* CaSb2H2F14 [#14]: DFT-HSE06 computed band-gap energy 7.53 eV
* titanium cobalt germanide (TiCoGe) [#194]: HISS computed band-gap energy 0.00 eV
* ordered Mg0.25Zn0.75O [#215]: r2SCANh computed band-gap energy 2.73 eV [measured: Mg0.25Zn0.75O (alloy, wurtzite, P63mc): band gap = 3.8 eV (film, 300 K, optical absorption)]
* RbKNb2O6 [Amm2], 2 + 2 superlattice: M08-HX computed band-gap energy 6.85 eV
* La2Ni2Ge2C [#12]: DFT-HSE06 computed band-gap energy 0.00 eV
* barium bismuth oxide (Ba3Bi2O8) [#166]: DFT-HSE06 computed band-gap energy 2.93 eV
* barium copper oxide (BaCu2O2) [#141]: DFT-r2SCAN computed band-gap energy 1.58 eV
* Ge3(PO4)F3 [#146]: DFT-HSE06 computed band-gap energy 5.58 eV
* TiSi2-type RuAl2: DFT-HSE06 computed band-gap energy 0.59 eV [measured: band gap = 0.3 eV (polycrystal, 95% dense, Arrhenius fit of resistivity above 500 K)]
* (NH4)4P4S8·2H2O [#55]: DFT-HSE06 computed band-gap energy 3.57 eV
* Rh3NiGa2 intermetallic [#164], +0.75% [0001]/[11-20] shear strain: DFT-HSE06 computed band-gap energy 0.00 eV
* CdBe4SSe4 [#119]: GW (G₀W₀@HSE06) computed band-gap energy 3.77 eV
* C13H13AgN4O4S [#2]: r2SCAN+rVV10 computed band-gap energy 2.93 eV
* FeNi3 intermetallic [#65]: DFT-r2SCAN computed band-gap energy 0.00 eV
* MgAs2 [Cmce]: SOGGA computed band-gap energy 0.00 eV
* Ca3Ge0.762Sn0.238O [Pm-3m], random alloy: DFT-HSE06 computed band-gap energy 0.45 eV